Zr2Sn2S5Se3 in P3m1 by r2SCAN+D3(BJ) -> atomic volume 23.9 A^3/atom
K₂RhAgH₆ in P3̄m1 by r2SCAN -> atomic volume 15.0 A^3/atom
ordered Mg₀.₅Cd₀.₅GeP₁.₅As₀.₅ in P1 by PET-OMAD-S (machine-learned potential) -> atomic volume 22.6 A^3/atom
TaVCu6Zn4 in I4/mmm, at 10 GPa by r2SCAN -> atomic volume 12.1 A^3/atom
MgSnZn₂O₄ in Pmm2 by PBEsol -> atomic volume 13.8 A^3/atom
C₁₂H₁₄Cl₂N₂O₈ in P1̄, at 1.5 GPa by HSE06+D3 -> atomic volume 9.3 A^3/atom [experiment: C12H14Cl2N2O8 (P-1) at ambient pressure: volume 10.17 Å³/atom (120 K, diffraction)]
ordered In₀.₂₅Ga₀.₇₅Sb₀.₂₅As₀.₇₅ in Pmm2 by HSE06 (remark: doubtful: two programs disagree under PBEsol) -> atomic volume 25.7 A^3/atom
alpha-LaC₂ by vdW-DF-cx -> atomic volume 16.6 A^3/atom [experiment: volume 16.95 Å³/atom (diffraction)]